First-principles data

tetragonal SrCdSn2 (P4/nmm) by a learned potential, on a structure that the potential relaxed and DFT didn't -> volume of the MLFF-optimized structure without DFT optimization 27.66 Å3/atom, ΔEf with both energy and relaxation from an ML potential instead of DFT -0.361 eV atom⁻¹, MLIP energy above competing phases (MLIP-relaxed structure, no DFT relaxation) 95 meV atom⁻¹
monoclinic TlAu3Se2 (C2/m) by a learned potential, on a structure that the potential relaxed and DFT didn't -> volume of the MLFF-optimized structure without DFT optimization 25.57 Å3/atom, ΔEf with both energy and relaxation from an ML potential instead of DFT -0.029 eV atom⁻¹, MLIP energy above competing phases (MLIP-relaxed structure, no DFT relaxation) 88 meV atom⁻¹
monoclinic Li4CN2F2 (P2/m) by a learned potential, on a structure that the potential relaxed and DFT didn't -> volume of the MLFF-optimized structure without DFT optimization 10.14 Å3/atom, ΔEf with both energy and relaxation from an ML potential instead of DFT -1.771 eV atom⁻¹, MLIP energy above competing phases (MLIP-relaxed structure, no DFT relaxation) 56 meV atom⁻¹
cubic Y3Ni4Pb13 (Pm-3n) by a learned potential, on a structure that the potential relaxed and DFT didn't -> volume of the MLFF-optimized structure without DFT optimization 23.70 Å3/atom, ΔEf with both energy and relaxation from an ML potential instead of DFT -0.168 eV atom⁻¹, MLIP energy above competing phases (MLIP-relaxed structure, no DFT relaxation) 88 meV atom⁻¹
orthorhombic ScBC2 (Pbam) by a learned potential, on a structure that the potential relaxed and DFT didn't -> volume of the MLFF-optimized structure without DFT optimization 8.76 Å3/atom, ΔEf with both energy and relaxation from an ML potential instead of DFT -0.288 eV atom⁻¹, MLIP energy above competing phases (MLIP-relaxed structure, no DFT relaxation) 228 meV atom⁻¹
Ba2BiO3Br (P21/c) by a learned potential, on a structure that the potential relaxed and DFT didn't -> volume of the MLFF-optimized structure without DFT optimization 22.69 Å3/atom, ΔEf with both energy and relaxation from an ML potential instead of DFT -2.296 eV atom⁻¹, MLIP energy above competing phases (MLIP-relaxed structure, no DFT relaxation) 72 meV atom⁻¹
MoAl4Si (C2221) by a learned potential, on a structure that the potential relaxed and DFT didn't -> volume of the MLFF-optimized structure without DFT optimization 14.82 Å3/atom, ΔEf with both energy and relaxation from an ML potential instead of DFT -0.158 eV atom⁻¹, MLIP energy above competing phases (MLIP-relaxed structure, no DFT relaxation) 87 meV atom⁻¹
monoclinic Mn7O12 (P2/c) by a learned potential, on a structure that the potential relaxed and DFT didn't -> volume of the MLFF-optimized structure without DFT optimization 10.74 Å3/atom, ΔEf with both energy and relaxation from an ML potential instead of DFT -1.850 eV atom⁻¹, MLIP energy above competing phases (MLIP-relaxed structure, no DFT relaxation) 94 meV atom⁻¹
hexagonal Li2SO4 (P63/m) by a learned potential, on a structure that the potential relaxed and DFT didn't -> volume of the MLFF-optimized structure without DFT optimization 12.31 Å3/atom, ΔEf with both energy and relaxation from an ML potential instead of DFT -2.133 eV atom⁻¹, MLIP energy above competing phases (MLIP-relaxed structure, no DFT relaxation) 34 meV atom⁻¹ [experiment: Li2SO4 (P21/c): volume 11.70 Å³/atom (diffraction); Li2SO4 (monoclinic, P21/c): formation enthalpy -1437.2 kJ/mol, or -2.1279 eV/atom (298 K)]
tetragonal TmRh4Al (I4/mmm) by a learned potential, on a structure that the potential relaxed and DFT didn't -> volume of the MLFF-optimized structure without DFT optimization 14.90 Å3/atom, ΔEf with both energy and relaxation from an ML potential instead of DFT -0.720 eV atom⁻¹, MLIP energy above competing phases (MLIP-relaxed structure, no DFT relaxation) 30 meV atom⁻¹
KB2F7 (C2/c) by a learned potential, on a structure that the potential relaxed and DFT didn't -> volume of the MLFF-optimized structure without DFT optimization 13.50 Å3/atom, ΔEf with both energy and relaxation from an ML potential instead of DFT -3.161 eV atom⁻¹, MLIP energy above competing phases (MLIP-relaxed structure, no DFT relaxation) 21 meV atom⁻¹
CuAs (P63/mmc) by a learned potential, on a structure that the potential relaxed and DFT didn't -> volume of the MLFF-optimized structure without DFT optimization 15.75 Å3/atom, ΔEf with both energy and relaxation from an ML potential instead of DFT 0.068 eV atom⁻¹, MLIP energy above competing phases (MLIP-relaxed structure, no DFT relaxation) 84 meV atom⁻¹
tetragonal Sr2NiTaO6 (I4/m) by a learned potential, on a structure that the potential relaxed and DFT didn't -> volume of the MLFF-optimized structure without DFT optimization 11.86 Å3/atom, ΔEf with both energy and relaxation from an ML potential instead of DFT -2.789 eV atom⁻¹, MLIP energy above competing phases (MLIP-relaxed structure, no DFT relaxation) 34 meV atom⁻¹
Zr2CSb2 (P-3m1) by a learned potential, on a structure that the potential relaxed and DFT didn't -> volume of the MLFF-optimized structure without DFT optimization 20.83 Å3/atom, ΔEf with both energy and relaxation from an ML potential instead of DFT -0.707 eV atom⁻¹, MLIP energy above competing phases (MLIP-relaxed structure, no DFT relaxation) 110 meV atom⁻¹
tetragonal HfCo3B (P4/mbm) by a learned potential, on a structure that the potential relaxed and DFT didn't -> volume of the MLFF-optimized structure without DFT optimization 11.21 Å3/atom, ΔEf with both energy and relaxation from an ML potential instead of DFT -0.435 eV atom⁻¹, MLIP energy above competing phases (MLIP-relaxed structure, no DFT relaxation) 26 meV atom⁻¹
Zr3Nb2Si3B (P63/mcm) by a learned potential, on a structure that the potential relaxed and DFT didn't -> volume of the MLFF-optimized structure without DFT optimization 16.04 Å3/atom, ΔEf with both energy and relaxation from an ML potential instead of DFT -0.865 eV atom⁻¹, MLIP energy above competing phases (MLIP-relaxed structure, no DFT relaxation) 45 meV atom⁻¹
orthorhombic Na3Li2LuSi2O8 (Pbcm) by a learned potential, on a structure that the potential relaxed and DFT didn't -> volume of the MLFF-optimized structure without DFT optimization 11.36 Å3/atom, ΔEf with both energy and relaxation from an ML potential instead of DFT -2.795 eV atom⁻¹, MLIP energy above competing phases (MLIP-relaxed structure, no DFT relaxation) 103 meV atom⁻¹
monoclinic Na2LiMg3Bi3 (Cc) by a learned potential, on a structure that the potential relaxed and DFT didn't -> volume of the MLFF-optimized structure without DFT optimization 26.43 Å3/atom, ΔEf with both energy and relaxation from an ML potential instead of DFT -0.461 eV atom⁻¹, MLIP energy above competing phases (MLIP-relaxed structure, no DFT relaxation) 53 meV atom⁻¹
monoclinic Ni3Mo4O16 (P2) by a learned potential, on a structure that the potential relaxed and DFT didn't -> volume of the MLFF-optimized structure without DFT optimization 10.77 Å3/atom, ΔEf with both energy and relaxation from an ML potential instead of DFT -1.657 eV atom⁻¹, MLIP energy above competing phases (MLIP-relaxed structure, no DFT relaxation) 88 meV atom⁻¹
orthorhombic CrSiO3 (Pnma) by a learned potential, on a structure that the potential relaxed and DFT didn't -> volume of the MLFF-optimized structure without DFT optimization 10.86 Å3/atom, ΔEf with both energy and relaxation from an ML potential instead of DFT -2.586 eV atom⁻¹, MLIP energy above competing phases (MLIP-relaxed structure, no DFT relaxation) 99 meV atom⁻¹
hexagonal TiV4B4P3 (P-6m2) by a learned potential, on a structure that the potential relaxed and DFT didn't -> volume of the MLFF-optimized structure without DFT optimization 10.56 Å3/atom, ΔEf with both energy and relaxation from an ML potential instead of DFT -0.869 eV atom⁻¹, MLIP energy above competing phases (MLIP-relaxed structure, no DFT relaxation) 5 meV atom⁻¹
monoclinic Li4SiO4 (Cm) by a learned potential, on a structure that the potential relaxed and DFT didn't -> volume of the MLFF-optimized structure without DFT optimization 11.35 Å3/atom, ΔEf with both energy and relaxation from an ML potential instead of DFT -2.608 eV atom⁻¹, MLIP energy above competing phases (MLIP-relaxed structure, no DFT relaxation) 73 meV atom⁻¹ [experiment: Li4SiO4 (P21/m): formation enthalpy -556.9 kcal/mol, or -2.683 eV/atom (298 K)]
tetragonal Li2BaSi4 (I-42m) by a learned potential, on a structure that the potential relaxed and DFT didn't -> volume of the MLFF-optimized structure without DFT optimization 22.91 Å3/atom, ΔEf with both energy and relaxation from an ML potential instead of DFT -0.157 eV atom⁻¹, MLIP energy above competing phases (MLIP-relaxed structure, no DFT relaxation) 151 meV atom⁻¹
hexagonal NbMo2Re2P5 (P-6m2) by a learned potential, on a structure that the potential relaxed and DFT didn't -> volume of the MLFF-optimized structure without DFT optimization 14.36 Å3/atom, ΔEf with both energy and relaxation from an ML potential instead of DFT -0.525 eV atom⁻¹, MLIP energy above competing phases (MLIP-relaxed structure, no DFT relaxation) 117 meV atom⁻¹
orthorhombic ScAl2 (Cmcm) by a learned potential, on a structure that the potential relaxed and DFT didn't -> volume of the MLFF-optimized structure without DFT optimization 18.37 Å3/atom, ΔEf with both energy and relaxation from an ML potential instead of DFT -0.333 eV atom⁻¹, MLIP energy above competing phases (MLIP-relaxed structure, no DFT relaxation) 163 meV atom⁻¹ [experiment: ScAl2 (Fd-3m): formation enthalpy -141.6 kJ/mol (reaction calorimetry)]